Calculated properties

With r²SCAN+rVV10, we obtain for Sr2NpS4 in Pbam a site moments (Np) of 2.91 μB.
Calculations on ZnBa3 in Pnma, #62 with r²SCAN yield a site moments (Zn) of 0.13 μB.
With r²SCAN, we obtain for CuNi6Fe5 in Cmmm, #65 a site moments (Cu) of 0.06 μB.
With r²SCAN+U, we obtain for NiBiAc2O6 in C2/m, #12 a site moments (Bi) of -0.09 μB and a site moments (Ni) of 1.59 μB.
Calculations on CrP2Se6 in R3, #146 with r²SCAN+rVV10 yield a site moments (Cr) of 2.73 μB.
Calculations on Co16VY2 in R3m, #160 with r²SCAN yield a site moments (V) of -1.33 μB.
Calculations on FeMn7Ca5Sr3O24 in Cm, #8 with r²SCAN+U yield a site moments (Fe) of 3.41 μB.
Calculations on PuYCs2Se4 in P2/m, #10 with r²SCAN+rVV10 yield a site moments (Pu) of 4.82 μB.
Calculations on CuCr2O4 in I41/amd with r²SCAN+U yield a site moments (Cu) of -0.58 μB, a site moments (Cr) of 2.40 μB and a site moments (O) of -0.05 μB. As measured, it has an ordered moment of 0.85 μB (for Cu, at 2 K, by neutron diffraction, on a powder) and an ordered moment of 2.61 μB (for Cr, the total of its ferrimagnetic and antiferromagnetic components, at 2 K, by neutron diffraction, on a powder).
With r²SCAN+rVV10, we obtain for PuScCsBr6 in C2, #5 a site moments (Sc) of 0.31 μB and a site moments (Pu) of 5.22 μB.
Calculations on Co8ZrMg3 in P3m1, #156 with r²SCAN yield a site moments (Zr) of -0.42 μB.
Calculations on Pt3Co2V in Cmmm, #65 with r²SCAN yield a site moments (V) of -1.46 μB.
With r²SCAN+rVV10, we obtain for TiCr2K2Se6 in C2/m, #12 a site moments (Cr) of 2.90 μB and a site moments (Ti) of 0.08 μB.
Calculations on IrNi4V in Cmcm, #63 with r²SCAN yield a site moments (V) of -0.44 μB and a site moments (Ir) of 0.24 μB.
Calculations on Ce2PCl2 in P-3m1, #164 with r²SCAN+rVV10 yield a site moments (Ce) of 1.02 μB.
With r²SCAN+U, we obtain for Ru4FeSr10O20 in I4/m, #87 a site moments (Fe) of 3.91 μB and a site moments (Ru) of 1.23 μB.